Calculations on c-BAs (+3.6% uniaxial strain along [111], other dimensions held) with GFN1-xTB (tight binding) (remark: without LO-TO splitting) yield a top optical phonon of 684 cm⁻¹. Measurements on unstrained BAs (zinc blende, F-43m) find a highest zone-centre phonon of 698 cm⁻¹ (single crystal, 294 K, Raman spectroscopy). Calculations on BiSCl (Pnma, #62) with PBE yield a density of 5.11 g/cm³, an energy above competing phases of -16 meV/atom and a cohesive energy of 3.02 eV/atom. When it is measured, the density is 6.04 g/cm³ (298 K, X-ray). Calculations on NaTiO4B (P-6c2, #188) with r²SCAN yield a net moment of 0.00 μB per atom. Calculations on ZnSr2H6 (Fm-3m, #225) with r2SCAN+rVV10 yield a volume of 11.6 Å³ per atom. With PBEsol, we obtain for O3-CoNaO2 (-0.5% biaxial strain in the (0001) plane) a volume of 9.3 Å³ per atom. With LDA, we obtain for Ca3SbCl3 (Pm-3m) a volume of 28.0 Å³ per atom. With r2SCAN+rVV10, we obtain for ScBiO2Br2 (Pmma, #51) a density of 6.25 g/cm³, an energy above competing phases of 98 meV/atom and a cohesive energy of 4.70 eV/atom. Calculations on CoSrGe (P4/nmm, #129) with r2SCAN+rVV10 yield a largest atomic moment of 1.38 μB, a magnetisation of 0.00 T, a size of the spin polarisation at Fermi level of 0.0 % and a lead of parallel spins over the best other order of -29 meV per magnetic atom. With r2SCAN+rVV10, we obtain for Ba2Rh3Ir (R-3m) a volume of 20.0 Å³ per atom. With PBEsol, we obtain for 2H-SiC (+3% biaxial strain in the (0001) plane) a shear modulus (Hill average) of 173.9 GPa, a Young's modulus (Hill average) of 393.4 GPa, an elastic constant C11 of 422.8 GPa, an elastic constant C12 of 60.04 GPa and an elastic constant C13 of 36.38 GPa. When unstrained SiC (phase not stated) is measured, the shear modulus is 181 GPa (ceramic, 99.99% pure) and the Young's modulus is 480 GPa (whisker). Calculations on AlTi2C MAX phase (P63/mmc, #194) with r²SCAN yield a density of states within about 0.2 eV of the Fermi level of 0.321 states/eV per atom. With PET-OMAD-S (machine-learned potential), we obtain for beta-SrCN2 (R-3m) (+0.8% biaxial strain in the (0001) plane) an energy relative to the unstrained cell of 0.569 meV/atom and a mean in-plane stress, positive in tension of 0.662 GPa. With r2SCAN, of the electrons alone, at long wavelengths, we obtain for LiTbW2O8 (P2) a refractive index of 2.025 and a birefringence of 0.110. Calculations on CaB2S4 (R-3, #148) with HSE06 yield an electronic permittivity of 4.27 and a lowest optical vibration at Γ of 39 cm⁻¹. With r²SCAN, we obtain for delta-SnAu a resistivity at 300 K of a square wire 8 nm wide in r2SCAN of 25.0 μΩ cm. With PBEsol, we obtain for the Si(111) surface with 2/3 ML of H and 1/3 ML of Sb (remark: counted from the hydrogen-terminated face) an added surface stress of -0.466 N/m.